SrMnO3 in Pm-3m / harmonic phonons (r2SCAN+U, with PBE+U's Born charges) / lowest q = 0 optical phonon wavenumber at the r2SCAN+U level (negative for an unstable mode) 181 1/cm / highest zone-centre mode frequency from r²SCAN+U, neglecting LO–TO splitting 500 1/cm / minimum phonon frequency over cell-doubling q-points calculated with r2SCAN+U (negative values indicate imaginary modes) 31 1/cm / r2SCAN+U most negative phonon frequency (0 if no imaginary modes) 0 1/cm / maximum phonon frequency ω_max calculated with r²SCAN+U 796 1/cm / average vibrational frequency from r2SCAN with a Hubbard U correction 327 1/cm [expt.: highest zone-centre phonon 508 cm⁻¹ (polycrystal, 95.8% dense, 80 K, Raman)]